Computed values

## bulk Janus 2H-MoSeS
r2SCAN+rVV10 results
volume: 19 Å³ per atom

## CsNiCl3-type CdCsBr3
PBEsol results
volume: 34 Å³ per atom
experiment: CdCsBr3 (P63mc): volume 34.87 Å³/atom (293 K, diffraction)

## ordered Mg2Si0.5Ge0.5 (space group P4/mmm)
LDA results
volume: 21 Å³ per atom

## ZnMn (space group Pm-3m)
PBE results
remark: not the ground state
volume: 13 Å³ per atom
experiment: volume 14.47 Å³/atom (diffraction)

## SnKAs (space group P63mc)
PBE results
volume: 33 Å³ per atom
experiment: volume 31.21 Å³/atom (diffraction)

## C14 Mn2Zr
BEEF-vdW results
volume: 15 Å³ per atom

## MnNaF3 (space group Pnma)
r2SCAN+U results
volume: 13 Å³ per atom
experiment: volume 12.76 Å³/atom (diffraction)

## GaAlN2 (space group P4/mmm), -1.2% biaxial strain in the (001) plane
PBEsol results
volume: 9 Å³ per atom

## CsCl-type OsZr
revTPSS results
volume: 17 Å³ per atom
experiment: volume 17.37 Å³/atom (diffraction)

## WTiC2 (space group Pnma)
r2SCAN results
volume: 11 Å³ per atom

## Pd2NaS3 (space group P-3m1)
r2SCAN+rVV10 results
volume: 20 Å³ per atom

## VSeBr (space group Pmmn)
r2SCAN results
volume: 25 Å³ per atom